Calculations on BrClFU (space group R3m) with r2SCAN+rVV10 yield a conduction-band effective mass of 5.40 mₑ.
With r2SCAN+rVV10, we obtain for K2NaErBr6 (space group P21/c) (remark: 4f levels left out) a distance to the convex hull of 0.0 meV/atom and a density of 3.93 g cm⁻³.
Calculations on okayamalite (B2Ca2O7Si) with DFT-r2SCAN yield a high-frequency dielectric constant of 2.99, an ionic contribution to the dielectric constant of 5.79, a real part of the refractive index of 1.73, an optical birefringence of 0.003, an electronic zero-frequency reflectivity R(0) of 0.072 and an αel of 11.6 Å³ per formula unit.
Calculations on AuFeMn2N (space group P4/mmm) with DFT-r2SCAN yield a real part of the dielectric function at 633 nm of 5.7 and an ε2 at 633 nm of 18.
With r2SCAN+rVV10, we obtain for AsAuRb2 (space group Cmcm) a mean atoms-in-molecules (AIM) basin volume for Rb of 28.8 Å³, a mean atoms-in-molecules (AIM) basin volume for Au of 32.7 Å³ and a mean atoms-in-molecules (AIM) basin volume for As of 36.8 Å³.
With r2SCAN+rVV10, we obtain for CaCl6NaTl (space group P-31c) an in-plane (ab) electron effective mass of 1.5 mₑ and an electron m* (∥ c) of 1.6 mₑ.
With r2SCAN+rVV10 shifted to the HSE06 gap, we obtain for C18H22N8O2S2 (space group P-1) a refractive index n for 589 nm light polarised nearly normal to the b–c plane of 1.56, a refractive index at 589 nm in a direction 11° from the b axis of 1.94 and a 589 nm refractive index for polarization 28° off the c-axis of 2.04.
Calculations on β-BiKSe2 with r2SCAN+D3 yield a mean atomic volume of 30 Å3/atom. When BiKSe2 (R-3m) is measured, the volume is 30.22 Å³/atom (298 K, diffraction).
With MS0, we obtain for PS2Sb2 (space group C2/m) a conduction-band effective mass of 0.20 mₑ.
With DFT-r2SCAN, we obtain for Mo4Na6O21U2 (space group P-1) an electric field gradient Vzz at U of 81.0 ×10²¹ V/m² and a uranium electric field gradient (EFG) asymmetry parameter of 0.75.
With DFT-r2SCAN, we obtain for C15 NbCo2 (space group Fd-3m) a pressure coefficient of the highest-frequency mode of 3.4 cm-1/GPa, a Grüneisen parameter γi of the highest-wavenumber mode of 1.96, a lowest Grüneisen parameter among modes from 50 cm-1 upward of 0.4 and a B0 of 211 GPa.
With r2SCAN+rVV10, we obtain for Bi5Ga3 (space group P2/m) a total magnetic moment per atom of 0.0 Bohr magnetons per atom.
With r2SCAN+rVV10, we obtain for TaAs(103)/Sb2Te3(0001) (remark: this method failed a lab check: work of separation) an interfacial work of separation of 0.47 J/m^2.
Calculations on ClHgO4Re (space group C2/m) with r2SCAN+rVV10 yield an electric field gradient Vzz at Re of 7.69 ×10²¹ V/m², a rhenium electric field gradient (EFG) asymmetry parameter of 0.09, an absolute value of the nuclear quadrupole coupling constant of rhenium of 361 MHz, a highest ν_NQR(Re) of 108 MHz, an electric field gradient Vzz at Cl of 23.7 ×10²¹ V/m² and a chlorine electric field gradient (EFG) asymmetry parameter of 0.18.
With HSE06+D3, we obtain for α-platinum(IV) oxide (space group P-3m1) a computed energy gap of 3.1 eV. When PtO2 (P-3m1) is measured, the band gap is 1.8 eV (nanostructure, quoted from Jin et al.).
Calculations on C14H12Br2N8O4Pd (space group P-1) with r2SCAN+rVV10 yield a computed direct gap Eg^dir of 1.47 eV.